Simulation summary

| Crystal | Symmetry | Case | Functional | Result | experiment |
|---|---|---|---|---|---|
| W | Im-3m | -3% biaxial strain in the (001) plane | DFT-PBEsol | V/N 15.1 Å^3/atom | unstrained W (Im-3m): volume = 15.85 Å³/atom (diffraction) |
| SrCl2 | P-421m | - | r2SCAN+rVV10 | V/N 27.8 Å^3/atom | SrCl2 (Fm-3m): volume = 28.23 Å³/atom (diffraction) |
| In2MgS4 | Fd-3m, no. 227 | - | DFT-PBE | total magnetic moment per atom 0.00 μ_B/atom | - |
| ZrSb | P63/mmc | - | DFT (r2SCAN) | enthalpy of formation -0.80 eV/atom | - |
| ordered Mg0.75Zn0.25O | P-6m2, no. 187 | neutral Mg vacancy (site 1 of 2), 32-atom host supercell, chemical potentials taken from the elemental phases | MACE-MPA-0 (machine-learned potential) | energy of formation 6.46 eV | - |
| HgRb2O2 | I4/mmm, no. 139 | - | PET-OMAD-S (machine-learned potential) | V/N 23.9 Å^3/atom | volume = 24.39 Å³/atom (diffraction) |
| Nb2Ta2BaO6 | P4/mmm, no. 123 | - | r2SCAN with the coupling to phonons | r2SCAN Sommerfeld coefficient 5.66 mJ/(mol K²) | - |
| 4H-NbSe2 | P-6m2, no. 187 | freestanding sheet, layer count 1 | r2SCAN+D3(BJ) | energy of cleavage 0.45 J m-2 | - |
| Li4Br3Cl3O6 | Pm, no. 6 | - | r2SCAN+rVV10 | calculated min. direct gap 1.53 eV | - |
| MgNiP2 | P21/c | - | DFT (r2SCAN) | enthalpy of formation -0.44 eV/atom | - |
| NiNa2KO2 | I4/mmm, no. 139 | - | DFT (r2SCAN) | ρ 3.01 g cm⁻³; energy relative to competing phases 18 meV/atom; E_coh 3.44 eV/atom | - |
| CeSrCs2Cl6 | R-3m, no. 166 | - | DFT (r2SCAN) | V/N 36.9 Å^3/atom | - |